monoclinic cesium chromium chloride CsCrCl3 (C2/c) was studied in r2SCAN+U+rVV10, where its specific isochoric heat capacity c_v at T = 298 K equals 0.407 J g⁻¹ K⁻¹.
6H-Ba3CoO9Sb2 (for T = 600 K) was studied in r2SCAN+U, where its third-order anharmonic force in classically sampled thermal configurations as a percent of the harmonic force equals 22, its four-phonon share of heat-carrying phonon scattering in per cent equals 32 and its Wigner coherence term as a percentage of total κ_L equals 44.
Within r2SCAN+rVV10, monolayer MoSSe (S side down) on ZrC(100) is found to have a work per unit area to rigidly separate the interface of 0.642 J/m2, a height of the monolayer above the substrate surface of 2.97 Å, a work function Φ of the contact of 4.01 eV and a vacuum level (VL) shift due to the added sheet of -0.165 eV.
Within r²SCAN, tetragonal Sr2Ag4GaSn3 intermetallic (P-4m2) is found to have a real part of the dielectric function at 633 nm of -8.3 and an imaginary relative permittivity (2nk) at 633 nm of 7.7.
Within r²SCAN, rhombohedral scandium indium aluminum oxide ScIn2AlO6 (R3) is found to have a shortest Al–O bond length of 1.90 Å, a shortest Sc–O bond length of 2.04 Å and a shortest In–O bond length of 2.11 Å.
rhombohedral vanadium ruthenium cobalt silicide VRuCoSi3 (R3m) (under biaxial strain of +2% in the (0001) plane, other dimensions fixed) was studied in HISS, where its calculated VBM–CBM gap equals 0.00 eV.
body-centered cubic Rh was studied in LDA, where its mean density of states in a window of roughly ±0.2 eV centred on E_F equals 2.385 states/eV per atom, its mean magnitude of the group velocity on the Fermi surface equals 2.924 10⁵ m/s, its maximum site-projected spin moment equals 0.000 μB, its structural energy difference ΔE relative to the fcc phase equals 405.0 meV per atom and its near-E_F spin polarization equals -19.29 %.
Within r²SCAN, trigonal niobium vanadium antimonide Nb3V8Sb (P3m1) is found to have a cell volume per atom of 15.1 Å³/atom.
Electron carriers in monoclinic Cd2H2O6S (C2/c) was studied in HSE06 + spin-orbit coupling, where its 600 K Seebeck coefficient when doped to 1e+18 carriers per cubic centimeter equals -475 uV/K, its 600 K Seebeck coefficient when doped to 1e+19 carriers per cubic centimeter equals -280 uV/K and its 600 K Seebeck coefficient when doped to 1e+20 carriers per cubic centimeter equals -111 uV/K.
trigonal scandium fluoride ScF3 (P3121) was studied in r²SCAN, where its bulk modulus K equals 42 GPa. In experiments on ScF3 (Pm-3m), the bulk modulus is 60 GPa (powder, high-pressure diffraction in silicone oil).
Within r2SCAN+rVV10, PtC10N2H8Br2Cl2 (P-1) is found to have a calculated VBM–CBM gap of 2.24 eV.
rhombohedral C3Hf4N (R-3m) was studied in r²SCAN, where its color coordinate L* equals 63, its CIELAB red-green coordinate a* equals -4, its CIE b* equals -7 and its CIELAB chroma C* equals 8.
rhombohedral Ca3Cu8Ag intermetallic (R3m) was studied in r²SCAN, where its imaginary part of the interband dielectric function at 0.5 eV equals 110, its imaginary part of the interband dielectric function at 0.75 eV equals 54, its imaginary part of the interband dielectric function at 1 eV equals 38, its imaginary part of the interband dielectric function at 1.25 eV equals 20, its imaginary part of the interband dielectric function at 1.5 eV equals 13 and its imaginary part of the interband dielectric function at 2 eV equals 9.5.
Within r²SCAN, a small electron polaron in monoclinic indium gallium oxide InGa3O6 (Cm) (remark: The perfect crystal gains by a distortion that a defect or a carrier set off in another calculation, so it is probably unstable at 0 K, and these numbers are for the undistorted form; no self-trapped carrier was found) is found to have a self-trapping energy of 0.00 eV.
Within r2SCAN+rVV10, tetragonal silver gallium aluminum telluride Ag2GaAlTe4 (I-4) (for T = 300 K) is found to have an ω at 50% κ_ph accumulation (100 nm grains) of 33 1/cm and an ω at 90% κ_ph accumulation (100 nm grains) of 84 1/cm.
orthorhombic dysprosium tungsten carbide DyWC2 (Pnma) was studied in r²SCAN, where its ρλ along the worst axis equals 32.8 ×10⁻¹⁶ Ω m².
Within r²SCAN, trigonal lanthanum palladium antimonide La2Pd12Sb7 (P-3) is found to have a formation energy per atom of -0.69 eV/atom.
Within r²SCAN, hexagonal zirconium indium selenide Zr5In3Se (P63/mcm) is found to have a cell volume per atom of 22.0 Å³/atom.
Within r²SCAN, monoclinic iron copper antimonide Fe3CuSb8 (P2/m) is found to have an average Fe Bader charge of 0.07 e, an average Cu Bader charge of -0.06 e and an average Sb Bader charge of -0.02 e.
Within r²SCAN, LaYbOs2Si2 (P4mm) is found to have a real part of the dielectric function at 633 nm of 5.6 and an imaginary relative permittivity (2nk) at 633 nm of 14.
the Si(111)/LaB6 interface was studied in r²SCAN, where its interfacial energy per unit area (γ_int) equals 1.74 J/m2.
CuMgNiF6 (P42nm) was studied in r2SCAN+U (remark: has imaginary modes; without LO-TO splitting), where its highest phonon wavenumber at q = 0 (without LO–TO splitting) equals 544 1/cm.
Within r²SCAN, tetragonal WMnAl2 intermetallic (P4mm) is found to have a formation energy per atom of -0.09 eV/atom.
Within r²SCAN, monoclinic CFY2 (P2/m) is found to have a shortest Y–F bond length of 2.37 Å and a shortest Y–C bond length of 2.48 Å.